DFT results

DFT-LDA predicts that tetragonal In5P2As3 [I-4m2, no. 119] has a mean atomic volume of 26.1 Å³/atom. DFT (r2SCAN) predicts that orthorhombic Ir2PdMg3 [Cmmm, no. 65] has a mean atomic volume of 15.0 Å³/atom. DFT (r2SCAN) gives CaMg5Ni2O8 [I4/mmm] a mean atomic volume of 9.7 Å³/atom. rev-vdW-DF2 predicts that triclinic MgAs4S8 [P-1, no. 2] has a mean atomic volume of 22.6 Å³/atom. PET-OMAD-S (machine-learned potential) predicts that monoclinic GaAl5Sb5As [Cm, no. 8] has a mean atomic volume of 27.9 Å³/atom. r2SCAN+rVV10 gives Ga2SnO3 [P21] a mean atomic volume of 13.3 Å³/atom. DFT (r2SCAN) predicts that orthorhombic Hf2Ti4In2C [Immm, no. 71] has a mean atomic volume of 17.7 Å³/atom. r2SCAN+rVV10 predicts that Cd3SbCl3 [Pm] has a mean atomic volume of 32.0 Å³/atom. optB86b-vdW predicts that cubic LiI [Fm-3m, no. 225] has a mean atomic volume of 26.4 Å³/atom. In the lab, LiI (Fm-3m) shows a volume of 27.00 Å³/atom (diffraction). DFT (r2SCAN) predicts that triclinic RbAc(SO4)2 [P-1, no. 2] has a mean atomic volume of 14.7 Å³/atom. PET-OMAD-S (machine-learned potential) predicts that triclinic Mg2CdHgTe2Se2 [P1, no. 1] has a mean atomic volume of 30.4 Å³/atom. AM05 gives L12-ordered CoPt3 a mean atomic volume of 13.9 Å³/atom. Experiment gives it a volume of 14.06 Å³/atom (diffraction). DFT (r2SCAN) predicts that tetragonal Ba2Pd4Ge3As [P-4m2, no. 115] has a mean atomic volume of 21.2 Å³/atom. SevenNet-0 (machine-learned potential) gives Y2Co5P2 [P4/mmm] a mean atomic volume of 14.1 Å³/atom. r2SCAN+rVV10 predicts that C9H10HoNO9 [P-1] has a mean atomic volume of 9.7 Å³/atom. DFT (r2SCAN) predicts that orthorhombic AlB4N5 [Imm2, no. 44] has a mean atomic volume of 6.7 Å³/atom.